## Sc7Cl10 (space group No. 12)
r2SCAN meta-GGA results
atomic volume: 24.4 Å^3/atom
lab value: volume 23.71 Å³/atom (diffraction)

## InAgMgSe2S (space group No. 1), P1 order with 56% unlike pairs
HSE06 hybrid DFT results
atomic volume: 26.4 Å^3/atom

## Mn2NiO4 (space group No. 1)
r2SCAN+U results
atomic volume: 10.7 Å^3/atom
lab value: Mn2NiO4 (Fd-3m): volume 10.77 Å³/atom (diffraction)

## Sc2CS (space group No. 160), -1% biaxial strain in the (0001) plane
DFT (PBEsol) results
atomic volume: 14.7 Å^3/atom

## Ga2Mg3Y (space group No. 71)
r2SCAN meta-GGA results
atomic volume: 21.7 Å^3/atom

## N2H8AtCl (space group No. 216), at 1.5 GPa
r2SCAN+D3(BJ) results
atomic volume: 11.2 Å^3/atom

## NiAgBa2Sb2 (space group No. 187)
GAM results
atomic volume: 32.4 Å^3/atom

## Li (space group Im-3m)
HSE03 results
atomic volume: 20.6 Å^3/atom
lab value: volume 21.61 Å³/atom (293 K, diffraction)

## BaAg3Ga (space group I4mm)
HSE06 hybrid DFT results
atomic volume: 24.8 Å^3/atom

## ZnAuY4 (space group No. 123)
OFR2 results
atomic volume: 26.0 Å^3/atom

## Cs2TeO4 (space group No. 139)
SevenNet-l3i5 (machine-learned potential) results
remark: doubtful: it relaxed to a cell whose proportions differ from the given one's by over 8%
atomic volume: 20.9 Å^3/atom

## AgBaSi6 (space group No. 123)
r2SCAN meta-GGA results
atomic volume: 19.7 Å^3/atom

## Pd2Bi (space group Cmcm)
r2SCAN meta-GGA results
atomic volume: 18.6 Å^3/atom

## Ga4B2N4AsP (space group No. 8)
r2SCAN meta-GGA results
atomic volume: 11.9 Å^3/atom

## Mn3Al7 (space group No. 156)
r2SCAN meta-GGA results
atomic volume: 15.2 Å^3/atom

## La2SnO5 (space group Pna21)
r2SCAN+rVV10 results
atomic volume: 14.3 Å^3/atom